Compound & Space group & Case & Method & Average volume per atom [Å³/atom] & expt. \\
\hline
tetragonal AsGdHgO & P4/nmm & - & DFT (r2SCAN) & 19.5 & - \\
orthorhombic In3La2 & Fdd2 & - & DFT (r2SCAN) & 29.9 & - \\
LaCsSeTe & R3m & - & BLYP & 42.9 & - \\
tetragonal Al5NiZr & P4/mmm & - & DFT (r2SCAN) & 16.1 & - \\
orthorhombic AgLa3Mg2 & Cmmm & - & DFT (r2SCAN) & 30.1 & - \\
monoclinic Sc4SnTe4 & C2/m & - & DFT (PBEsol) & 26.8 & - \\
tetragonal AsBa2Cu2F2Sb & P4mm & - & DFT (PBEsol) & 20.9 & - \\
monoclinic AgCl2F4FrSn & C2 & biaxially strained by +1.6% in the (001) plane & hybrid DFT (HSE06) & 27.1 & - \\
tetragonal AlAuS2 & I-42d & - & r2SCAN+D3(BJ) & 20.5 & - \\
triclinic C8H8BrNO & P-1 & - & r2SCAN+rVV10 & 10.4 & - \\
Rb2Li2USe4 & C2/m & - & r2SCAN+rVV10 & 27.3 & - \\
AgAl & R-3m & - & DFT (r2SCAN) & 16.5 & volume = 17.18 Å³/atom (diffraction) \\
tetragonal Cu8Pd & I4/mmm & - & DFT (PBEsol) & 11.7 & - \\
rhombohedral CoCuO6Y2 & R-3 & - & DFT (PBEsol) & 10.4 & - \\
tetragonal CoNi2P & P4/nmm & - & r2SCAN+rVV10 & 11.0 & - \\
Ta2CoNiSi2 & R-3m & - & r2SCAN+rVV10 & 15.1 & - \\